First-principles data

BaSn₄(PO₄)₆ (R3̄); HSE06 hybrid DFT; electronic dielectric constant 2.70; refr. index 1.64; Δn 0.023; below-gap reflectance 0.059; clamped-ion polarisability 41.0 Å³ per formula unit
Sr₂MnN₃ (strontium manganese nitride) (P1̄); r²SCAN and HSE06; electronic dielectric constant 5.96; ε_ion 12.8; refr. index 2.44; Δn 0.396; below-gap reflectance 0.175; clamped-ion polarisability 13.8 Å³ per formula unit
MgCdO₂ (magnesium cadmium oxide) (Pmmn); r2SCAN meta-GGA; electronic dielectric constant 4.24; ε_ion 14.8; refr. index 2.06; Δn 0.099; below-gap reflectance 0.120; clamped-ion polarisability 5.58 Å³ per formula unit
ErAl3C3 (P63/mmc); r2SCAN meta-GGA; electronic dielectric constant 9.95; refr. index 3.15; Δn 0.126; below-gap reflectance 0.269; clamped-ion polarisability 15.4 Å³ per formula unit; ω_LO,max 850 cm^-1
CaLaON (P4/mmm); r2SCAN meta-GGA; electronic dielectric constant 6.19; ε_ion 185; refr. index 2.49; Δn 0.199; below-gap reflectance 0.182; clamped-ion polarisability 10.1 Å³ per formula unit
BiO₂ (bismuth oxide) (Pmc2₁); HSE06 hybrid DFT; electronic dielectric constant 4.99; refr. index 2.23; Δn 0.235; below-gap reflectance 0.145; clamped-ion polarisability 7.17 Å³ per formula unit
CsSn2(AsO4)3 (R-3c); r2SCAN meta-GGA (remark: has imaginary modes); electronic dielectric constant 3.06; refr. index 1.75; Δn 0.041; below-gap reflectance 0.074; clamped-ion polarisability 27.1 Å³ per formula unit; ω_LO,max 1002 cm^-1
MgSiP₂ (Pna2₁); HSE06 hybrid DFT; electronic dielectric constant 7.41; refr. index 2.72; Δn 0.053; below-gap reflectance 0.214; clamped-ion polarisability 13.6 Å³ per formula unit [expt.: MgSiP2 (I-42d): electronic permittivity 7.622 (single crystal, along c, ellipsometry)]
La2HfO5 (Pnma); r2SCAN meta-GGA; electronic dielectric constant 3.93; ε_ion 11.0; refr. index 1.98; Δn 0.029; below-gap reflectance 0.108; clamped-ion polarisability 15.5 Å³ per formula unit
CdSnP₂ chalcopyrite; r2SCAN meta-GGA; electronic dielectric constant 10.70; lowest optical phonon frequency at Γ 60 cm^-1; highest zone-centre phonon wavenumber with the longitudinal-optical (LO) correction 355 cm^-1; max. principal static dielectric constant ε_s 13.65 [expt.: electronic permittivity 10 (chalcopyrite)]
LiV₂O₅ (lithium vanadium oxide) (Pmn2₁); HSE06 hybrid DFT; electronic dielectric constant 4.11; refr. index 2.03; Δn 0.356; below-gap reflectance 0.115; clamped-ion polarisability 11.5 Å³ per formula unit
KUSi₂O₇ (P4/mbm); r²SCAN+U and HSE06; electronic dielectric constant 2.85; ε_ion 6.34; refr. index 1.69; Δn 0.089; below-gap reflectance 0.065; clamped-ion polarisability 15.9 Å³ per formula unit
3R delafossite YCuO₂; HSE06 hybrid DFT; electronic dielectric constant 4.08; refr. index 2.02; Δn 0.136; below-gap reflectance 0.114; clamped-ion polarisability 7.40 Å³ per formula unit
aluminate sodalite Ca₄Al₆O₁₂Te; r2SCAN meta-GGA; electronic dielectric constant 2.88; ε_ion 5.60; refr. index 1.70; Δn 0.000; below-gap reflectance 0.067; clamped-ion polarisability 35.4 Å³ per formula unit
rocksalt BaS; r²SCAN0; electronic dielectric constant 4.07 [expt.: electronic permittivity 4.64 (rock-salt)]
BaW₂O₆ (barium tungsten oxide) (C2/m); r²SCAN+U and HSE06; electronic dielectric constant 4.20; ε_ion 9.33; refr. index 2.05; Δn 0.484; below-gap reflectance 0.118; clamped-ion polarisability 17.4 Å³ per formula unit
K₂BiMoO₄(PO₄) (Ibca); HSE06 hybrid DFT; electronic dielectric constant 2.96; refr. index 1.72; Δn 0.036; below-gap reflectance 0.070; clamped-ion polarisability 20.5 Å³ per formula unit
C20H18I4N4O2 (P-1); r²SCAN+rVV10 shifted to the HSE06 gap; electronic dielectric constant 8.89; Δn (long-wavelength limit) 2.837; Δn(589 nm) 1.904; direct-transition absorption onset at α = 1 × 10⁴ cm⁻¹ 0.83 eV; computed blueshift of the absorption onset from the bandgap 0.00 eV
Sr2GdRuO6 (I4/m); r²SCAN and HSE06 (remark: has imaginary modes); electronic dielectric constant 4.93; refr. index 2.22; Δn 0.013; below-gap reflectance 0.144; clamped-ion polarisability 18.9 Å³ per formula unit; ω_LO,max 754 cm^-1
Ba3LaBiS6 (R-3c); r²SCAN and r²SCAN+rVV10; electronic dielectric constant 5.90; ε_ion 13.5; refr. index 2.43; Δn 0.189; below-gap reflectance 0.174; clamped-ion polarisability 46.7 Å³ per formula unit
K₃MnO₄ (potassium manganese oxide) (I4̄2m); HSE06 hybrid DFT; electronic dielectric constant 2.65; refr. index 1.63; Δn 0.013; below-gap reflectance 0.057; clamped-ion polarisability 12.4 Å³ per formula unit
LiSr₂ReN₄ (lithium strontium rhenium nitride) (P2₁/m); HSE06 hybrid DFT; electronic dielectric constant 4.71; refr. index 2.17; Δn 0.022; below-gap reflectance 0.136; clamped-ion polarisability 15.7 Å³ per formula unit
inverse trirutile Cr2WO6 (P42/mnm); PBEsol+U; electronic dielectric constant 6.90; ε_ion 11.0; refr. index 2.63; Δn 0.127; below-gap reflectance 0.201; clamped-ion polarisability 14.7 Å³ per formula unit
Ba₂CaGa₂As₄ (barium calcium gallium arsenide) (C2/m); HSE06 hybrid DFT; electronic dielectric constant 10.3; refr. index 3.20; Δn 0.333; below-gap reflectance 0.275; clamped-ion polarisability 43.3 Å³ per formula unit
LiYMo₃O₈ (lithium yttrium molybdenum oxide) (P3m1); r²SCAN+U and HSE06; electronic dielectric constant 5.11; ε_ion 13.9; refr. index 2.26; Δn 0.530; below-gap reflectance 0.150; clamped-ion polarisability 22.1 Å³ per formula unit
perovskite RbUO₃; r²SCAN+U and HSE06; electronic dielectric constant 4.26; ε_ion 13.5; refr. index 2.06; Δn 0.000; below-gap reflectance 0.121; clamped-ion polarisability 10.1 Å³ per formula unit
BaMg₂Sn₂O₇ (barium magnesium tin oxide) (I4/mmm); r2SCAN meta-GGA; electronic dielectric constant 3.83; ε_ion 10.8; refr. index 1.96; Δn 0.032; below-gap reflectance 0.105; clamped-ion polarisability 17.1 Å³ per formula unit
A-type Sc₂O₃; r2SCAN meta-GGA; electronic dielectric constant 4.72; lowest optical phonon frequency at Γ 189 cm^-1; highest zone-centre phonon wavenumber with the longitudinal-optical (LO) correction 755 cm^-1 [expt.: Sc2O3 (Ia-3): electronic permittivity 4 (from n squared)]
BiCoO(AsO4) (P-1); HSE06 hybrid DFT; electronic dielectric constant 4.06; refr. index 2.01; Δn 0.091; below-gap reflectance 0.113; clamped-ion polarisability 12.9 Å³ per formula unit
NaCrF₄ (sodium chromium fluoride) (P2₁/c); HSE06 hybrid DFT; electronic dielectric constant 2.17; refr. index 1.47; Δn 0.018; below-gap reflectance 0.037; clamped-ion polarisability 4.98 Å³ per formula unit
Cd₂TeS (R3m); HSE06 hybrid DFT; electronic dielectric constant 6.27; refr. index 2.50; Δn 0.016; below-gap reflectance 0.184; clamped-ion polarisability 18.0 Å³ per formula unit
BN (Fmm2); HSE06 hybrid DFT; electronic dielectric constant 3.75; refr. index 1.94; Δn 0.489; below-gap reflectance 0.102; clamped-ion polarisability 2.03 Å³ per formula unit [expt.: BN (cubic): electronic permittivity 4.5 (polycrystal, 298 K, hot-pressed compact of crystallites, infrared reflectivity oscillator analysis); BN (hexagonal layered (hBN), P63/mmc): size of the birefringence 0.9 (single crystal, at 250 nm, optically negative, imaging spectroscopic ellipsometry); BN (zincblende, F-43m): refractive index 2.1 (300 K)]